r2SCAN+rVV10 run on hexagonal Bi2Ge2Te5 finished: convex hull distance ΔE_hull = 54 meV/atom, crystal binding energy relative to isolated atoms = 3.00 eV per atom, total density of states (TDOS) at EF = 0.06 per eV per atom, band-structure Sommerfeld coefficient γ_band = 1.26 mJ/(mol K²), crystal density = 7.07 g/cm^3, formation energy with SOC = -0.102 eV per atom [measured: density = 7.244 g/cm³ (trigonal, calculated from lattice parameters), formation enthalpy = -210 kJ/mol (powder, 298 K, EMF of concentration cells)]
r2SCAN run on V2W2Mo3 in #12 finished: convex hull distance ΔE_hull = 26 meV/atom, crystal binding energy relative to isolated atoms = 6.11 eV per atom, total density of states (TDOS) at EF = 0.48 per eV per atom, band-structure Sommerfeld coefficient γ_band = 7.98 mJ/(mol K²), crystal density = 11.99 g/cm^3, formation energy with SOC = -0.081 eV per atom
r2SCAN run on FeNi3Pd6 in #11 finished: convex hull distance ΔE_hull = 64 meV/atom, crystal binding energy relative to isolated atoms = 4.35 eV per atom, total density of states (TDOS) at EF = 0.72 per eV per atom, band-structure Sommerfeld coefficient γ_band = 16.9 mJ/(mol K²), crystal density = 10.65 g/cm^3
r2SCAN run on CaSc3Pd8 in #160 finished: convex hull distance ΔE_hull = 192 meV/atom, crystal binding energy relative to isolated atoms = 4.59 eV per atom, total density of states (TDOS) at EF = 0.52 per eV per atom, band-structure Sommerfeld coefficient γ_band = 14.6 mJ/(mol K²), crystal density = 8.08 g/cm^3
r2SCAN run on SrGaSi in #187 finished: convex hull distance ΔE_hull = 0.0 meV/atom, crystal binding energy relative to isolated atoms = 3.65 eV per atom, total density of states (TDOS) at EF = 0.32 per eV per atom, band-structure Sommerfeld coefficient γ_band = 2.28 mJ/(mol K²), crystal density = 4.30 g/cm^3
r2SCAN run on Sr2Cu3AgSn4 in #115 finished: convex hull distance ΔE_hull = 28 meV/atom, crystal binding energy relative to isolated atoms = 3.47 eV per atom, total density of states (TDOS) at EF = 0.38 per eV per atom, band-structure Sommerfeld coefficient γ_band = 8.9 mJ/(mol K²), crystal density = 6.89 g/cm^3, formation energy with SOC = -0.348 eV per atom
r2SCAN run on Rh17Ge22 in I-42d finished: convex hull distance ΔE_hull = 14 meV/atom, crystal binding energy relative to isolated atoms = 5.03 eV per atom, total density of states (TDOS) at EF = 0.39 per eV per atom, band-structure Sommerfeld coefficient γ_band = 36.3 mJ/(mol K²), crystal density = 8.92 g/cm^3
r2SCAN run on Ag4BiSb in #216 finished: convex hull distance ΔE_hull = 154 meV/atom, crystal binding energy relative to isolated atoms = 2.57 eV per atom, total density of states (TDOS) at EF = 0.31 per eV per atom, band-structure Sommerfeld coefficient γ_band = 4.44 mJ/(mol K²), crystal density = 9.93 g/cm^3, formation energy with SOC = 0.158 eV per atom
r2SCAN run on YRhSn3 in #107 finished: convex hull distance ΔE_hull = 171 meV/atom, crystal binding energy relative to isolated atoms = 4.35 eV per atom, total density of states (TDOS) at EF = 0.31 per eV per atom, band-structure Sommerfeld coefficient γ_band = 3.65 mJ/(mol K²), crystal density = 7.48 g/cm^3, formation energy with SOC = -0.482 eV per atom
r2SCAN run on Ca3TaO6 in #12 finished: convex hull distance ΔE_hull = 123 meV/atom, crystal binding energy relative to isolated atoms = 6.15 eV per atom, total density of states (TDOS) at EF = 0.14 per eV per atom, band-structure Sommerfeld coefficient γ_band = 3.2 mJ/(mol K²), crystal density = 4.83 g/cm^3, formation energy with SOC = -3.029 eV per atom
r2SCAN run on MnNiAl2 in #123 finished: convex hull distance ΔE_hull = 9 meV/atom, crystal binding energy relative to isolated atoms = 4.26 eV per atom, total density of states (TDOS) at EF = 0.46 per eV per atom, band-structure Sommerfeld coefficient γ_band = 4.32 mJ/(mol K²), crystal density = 5.48 g/cm^3
r2SCAN run on Sc2Pd4CuSn in #166 finished: convex hull distance ΔE_hull = 54 meV/atom, crystal binding energy relative to isolated atoms = 4.70 eV per atom, total density of states (TDOS) at EF = 0.42 per eV per atom, band-structure Sommerfeld coefficient γ_band = 7.84 mJ/(mol K²), crystal density = 8.83 g/cm^3, formation energy with SOC = -0.749 eV per atom
r2SCAN+rVV10 run on TlAgHgCl5 in #15 finished: convex hull distance ΔE_hull = 84 meV/atom, crystal binding energy relative to isolated atoms = 2.40 eV per atom, total density of states (TDOS) at EF = 0.11 per eV per atom, band-structure Sommerfeld coefficient γ_band = 2.16 mJ/(mol K²), crystal density = 5.13 g/cm^3, formation energy with SOC = -0.777 eV per atom
r2SCAN run on VCo2Pt6 in #69 finished: convex hull distance ΔE_hull = 0.0 meV/atom, crystal binding energy relative to isolated atoms = 5.70 eV per atom, total density of states (TDOS) at EF = 0.61 per eV per atom, band-structure Sommerfeld coefficient γ_band = 12.87 mJ/(mol K²), crystal density = 17.45 g/cm^3, formation energy with SOC = -0.322 eV per atom
r2SCAN run on Ni3Cu2Ga in Cmmm finished: convex hull distance ΔE_hull = 43 meV/atom, crystal binding energy relative to isolated atoms = 4.24 eV per atom, total density of states (TDOS) at EF = 0.53 per eV per atom, band-structure Sommerfeld coefficient γ_band = 7.50 mJ/(mol K²), crystal density = 9.24 g/cm^3
r2SCAN run on YRh3Zn2 in P6/mmm finished: convex hull distance ΔE_hull = 74 meV/atom, crystal binding energy relative to isolated atoms = 4.43 eV per atom, total density of states (TDOS) at EF = 0.57 per eV per atom, band-structure Sommerfeld coefficient γ_band = 8.10 mJ/(mol K²), crystal density = 8.83 g/cm^3
r2SCAN run on Ca5Cu2Rh2O12 in #1 finished: convex hull distance ΔE_hull = 97 meV/atom, crystal binding energy relative to isolated atoms = 4.94 eV per atom, total density of states (TDOS) at EF = 0.09 per eV per atom, band-structure Sommerfeld coefficient γ_band = 4.6 mJ/(mol K²), crystal density = 4.54 g/cm^3
r2SCAN run on Y3RuAg in #12 finished: convex hull distance ΔE_hull = 28 meV/atom, crystal binding energy relative to isolated atoms = 4.62 eV per atom, total density of states (TDOS) at EF = 0.60 per eV per atom, band-structure Sommerfeld coefficient γ_band = 7.05 mJ/(mol K²), crystal density = 6.43 g/cm^3
r2SCAN+rVV10 run on CdGa4Bi4S in R3m finished: convex hull distance ΔE_hull = 23 meV/atom, crystal binding energy relative to isolated atoms = 2.81 eV per atom, total density of states (TDOS) at EF = 0.018 per eV per atom, band-structure Sommerfeld coefficient γ_band = 0.4 mJ/(mol K²), crystal density = 6.92 g/cm^3, formation energy with SOC = -0.113 eV per atom
r2SCAN run on ordered MgIn0.5Al0.5 in #123 finished: convex hull distance ΔE_hull = 45 meV/atom, crystal binding energy relative to isolated atoms = 2.40 eV per atom, total density of states (TDOS) at EF = 0.36 per eV per atom, band-structure Sommerfeld coefficient γ_band = 1.70 mJ/(mol K²), crystal density = 3.80 g/cm^3
r2SCAN run on BaAu3In4 in P4/mmm finished: convex hull distance ΔE_hull = 0.0 meV/atom, crystal binding energy relative to isolated atoms = 3.28 eV per atom, total density of states (TDOS) at EF = 0.38 per eV per atom, band-structure Sommerfeld coefficient γ_band = 7.20 mJ/(mol K²), crystal density = 9.77 g/cm^3, formation energy with SOC = -0.554 eV per atom
r2SCAN run on CaCu5In in #119 finished: convex hull distance ΔE_hull = 99 meV/atom, crystal binding energy relative to isolated atoms = 3.50 eV per atom, total density of states (TDOS) at EF = 0.35 per eV per atom, band-structure Sommerfeld coefficient γ_band = 5.81 mJ/(mol K²), crystal density = 7.21 g/cm^3
r2SCAN run on Ta5VMn4 in #123 finished: convex hull distance ΔE_hull = 32 meV/atom, crystal binding energy relative to isolated atoms = 5.84 eV per atom, total density of states (TDOS) at EF = 0.41 per eV per atom, band-structure Sommerfeld coefficient γ_band = 9.7 mJ/(mol K²), crystal density = 13.51 g/cm^3, formation energy with SOC = -0.117 eV per atom
r2SCAN run on SrMgAg5 in I-4m2 finished: convex hull distance ΔE_hull = 7 meV/atom, crystal binding energy relative to isolated atoms = 2.75 eV per atom, total density of states (TDOS) at EF = 0.34 per eV per atom, band-structure Sommerfeld coefficient γ_band = 5.60 mJ/(mol K²), crystal density = 7.47 g/cm^3
r2SCAN run on SrCaZnGe in #216 finished: convex hull distance ΔE_hull = 136 meV/atom, crystal binding energy relative to isolated atoms = 2.77 eV per atom, total density of states (TDOS) at EF = 0.07 per eV per atom, band-structure Sommerfeld coefficient γ_band = 0.64 mJ/(mol K²), crystal density = 4.22 g/cm^3
r2SCAN run on Pd3CuZn4 in P4/mmm finished: convex hull distance ΔE_hull = 12 meV/atom, crystal binding energy relative to isolated atoms = 3.22 eV per atom, total density of states (TDOS) at EF = 0.26 per eV per atom, band-structure Sommerfeld coefficient γ_band = 4.96 mJ/(mol K²), crystal density = 9.86 g/cm^3
r2SCAN run on ZrAgGa2 in #123 finished: convex hull distance ΔE_hull = 72 meV/atom, crystal binding energy relative to isolated atoms = 3.97 eV per atom, total density of states (TDOS) at EF = 0.33 per eV per atom, band-structure Sommerfeld coefficient γ_band = 3.08 mJ/(mol K²), crystal density = 8.03 g/cm^3
r2SCAN run on Pd14CuAu in Amm2 finished: convex hull distance ΔE_hull = 20 meV/atom, crystal binding energy relative to isolated atoms = 4.05 eV per atom, total density of states (TDOS) at EF = 1.10 per eV per atom, band-structure Sommerfeld coefficient γ_band = 41.6 mJ/(mol K²), crystal density = 12.15 g/cm^3, formation energy with SOC = -0.011 eV per atom
r2SCAN run on La4Au3In in #25 finished: convex hull distance ΔE_hull = 49 meV/atom, crystal binding energy relative to isolated atoms = 4.34 eV per atom, total density of states (TDOS) at EF = 0.82 per eV per atom, band-structure Sommerfeld coefficient γ_band = 15.52 mJ/(mol K²), crystal density = 9.05 g/cm^3, formation energy with SOC = -0.813 eV per atom
r2SCAN run on Ti2Co2Zn in #127 finished: convex hull distance ΔE_hull = 143 meV/atom, crystal binding energy relative to isolated atoms = 4.28 eV per atom, total density of states (TDOS) at EF = 0.86 per eV per atom, band-structure Sommerfeld coefficient γ_band = 10.15 mJ/(mol K²), crystal density = 6.88 g/cm^3
r2SCAN run on GaNbS2 in #187 finished: convex hull distance ΔE_hull = 137 meV/atom, crystal binding energy relative to isolated atoms = 4.70 eV per atom, total density of states (TDOS) at EF = 0.33 per eV per atom, band-structure Sommerfeld coefficient γ_band = 3.08 mJ/(mol K²), crystal density = 4.79 g/cm^3
r2SCAN run on LaCu2 in #191 finished: convex hull distance ΔE_hull = 0.0 meV/atom, crystal binding energy relative to isolated atoms = 4.10 eV per atom, total density of states (TDOS) at EF = 0.58 per eV per atom, band-structure Sommerfeld coefficient γ_band = 4.08 mJ/(mol K²), crystal density = 7.13 g/cm^3